Calculated properties

With DFT-r2SCAN, we obtain for NiMgSi₂ in Cmcm a lightness (L*) of 82, a CIELAB a* (+ red, − green) of 0.00, a b* of 3 and a CIELAB chroma C* of 3. With DFT-r2SCAN, we obtain for TiBaTeO₆ in P312 an energy above the convex hull of 0.0 meV per atom, a cohesive energy E_c of 5.35 eV per atom, a ρ of 4.98 g/cm³ and a formation energy with SOC of -2.445 eV per atom. With DFT-r2SCAN, we obtain for SnV₂C MAX phase a computed bandgap of 0.00 eV. With an independent-particle absorption spectrum (r2SCAN+rVV10, shifted to HSE06's gap), we obtain for In₃KS₅ in R32 an absorption onset (α = 1 μm⁻¹) of 2.90 eV, a long-wavelength birefringence in the independent-particle approximation of 0.016, a spread in the absorption edge across light polarizations of 0.03 eV, a long-wavelength refractive index (IPA) of 2.19, an electronic contribution to the relative permittivity at the independent-particle level of 4.78 and a computed energy of the absorption threshold above the fundamental gap of 0.07 eV. With DFT-r2SCAN, we obtain for TaTi₂Ge₂ in P4/mbm a total magnetic moment per atom of 0.00 μ_B/atom. Calculations on Pt₄PdBa₂Ge₃ in P4̄m2 with DFT-r2SCAN yield a Fermi-level DOS projected onto Ba 5d orbitals (per eV per Ba atom) of 0.38, a Fermi-level DOS projected onto Pd 4d orbitals (per eV per Pd atom) of 0.47, a Fermi-level DOS projected onto Pt 5d orbitals (per eV per Pt atom) of 0.37, a Fermi-level DOS projected onto Ge 4s orbitals (per eV per Ge atom) of 0.063 and a Fermi-level DOS projected onto Ge 4p orbitals (per eV per Ge atom) of 0.55. Calculations on a Mg-for-Ga substitution in BaGaBO₃F₂ in P6₃/m with DFT-HSE06 (remark: further charges may be stable) yield an acceptor ionization energy (0/-1) of 1.17 eV and a trap depth E_c − E_t (0/-1) of 6.04 eV. Calculations on Ru₂MnSc in P4/mmm with DFT-r2SCAN (remark: metallic, and in good metals electrons carry most of the heat) yield a Pugh ratio (K/G) of 1.96, a longitudinal sound velocity of 5.78 km/s, a transverse acoustic velocity of 3.19 km/s, a Debye-averaged speed of sound of 3.55 km/s, a characteristic Debye temperature Θ of 431 K and a minimal lattice thermal conductivity (k_min) of 1.1 W/m·K. With DFT-r2SCAN, we obtain for InPdCoSc in F4̄3m a Fermi-level DOS projected onto Sc 3d orbitals (per eV per Sc atom) of 0.50, a Fermi-level DOS projected onto Co 3d orbitals (per eV per Co atom) of 0.22, a Fermi-level DOS projected onto Pd 4d orbitals (per eV per Pd atom) of 0.13, a Fermi-level DOS projected onto In 5s orbitals (per eV per In atom) of 0.025 and a Fermi-level DOS projected onto In 5p orbitals (per eV per In atom) of 0.28. With DFT-r2SCAN, we obtain for HfInNiS₃ in P1̄ an average Bader volume of Ni of 12.1 Å^3, an average Bader volume of In of 25.8 Å^3, an average Bader volume of Hf of 12.2 Å^3 and an average Bader volume of S of 24.6 Å^3. Calculations on BaFrPSe₄ in P2₁/m with r2SCAN+rVV10 yield a volume per atom of 33.2 A^3/atom. With HSE06+BSE, we obtain for theta-Al2O3 in C2/m an electron–hole binding energy of the lowest direct excitonic state of 0.548 eV, an energy of the lowest optically active exciton of 6.322 eV and an index of refraction n at a wavelength of 589 nm accounting for electron-hole attraction of 1.773. When Al2O3 (R-3c) is measured, the exciton binding is 0.13 eV (from a model of the critical points, by vacuum ultraviolet spectroscopy). When Al2O3 (sapphire, R-3c) is measured, the refractive index is 1.762 (mean index). With r2SCAN+rVV10 with HSE06 band edges, we obtain for Cmcm ScGe2(021) on Pnma ThSe2(001) (remark: this method failed a lab check: a barrier's change between two metals on one substrate) an n-type barrier height of 0.32 eV and a p-type barrier height of 0.73 eV. With GLLB-SC, we obtain for ZnMgSe₂ in P4̄2₁m (superlattice with a 2 + 2 repeat) an average electron effective mass of 0.21 m0. Calculations on PuNiRbS₃ in Cmcm with DFT-r2SCAN yield an energy above the convex hull of 0.0 meV per atom, a cohesive energy E_c of 4.41 eV per atom, a ρ of 5.40 g/cm³ and a formation energy with SOC of -1.493 eV per atom. Calculations on Sc₅Si₂S₂ in Cmce with DFT-r2SCAN yield a spontaneous magnetization of 0.13 T and a spin polarization at the Fermi level of -12 %.